First-principles data

Fe5Co6Ga intermetallic [Immm] by r²SCAN => shear modulus 117 GPa, Young's modulus 293 GPa
NiAs-type FeN [P63/mmc] by r²SCAN => shear modulus 109 GPa, Young's modulus 227 GPa, Poisson ratio 0.05, density 6.69 g/cm³, hydrostatic bulk modulus 80.7 GPa, universal anisotropy index 1.4 [measured: bulk modulus = 185 GPa (single crystal, single-crystal synchrotron XRD in a diamond anvil cell)]